Computed values

formula, symmetry, system, method, PBEsol equilibrium volume [Å^3/atom], energy of formation ΔEf (GGA-PBEsol) [eV per atom], measured
berlinite-type boron phosphate, -, compare: structure, DFT-PBEsol, 9.67, -2.355, volume 9.48 Å³/atom (diffraction)
HfGeSi, Cmcm, compare: mixture, DFT-PBEsol, 16.67, -0.611, -
CaCu2S2, I41/amd, compare: structure, DFT-PBEsol, 18.93, -0.899, -
orthorhombic cesium strontium bromide (CsSrBr3), "Pnma, no. 62", compare: mixture, DFT-PBEsol, 39.47, -2.018, -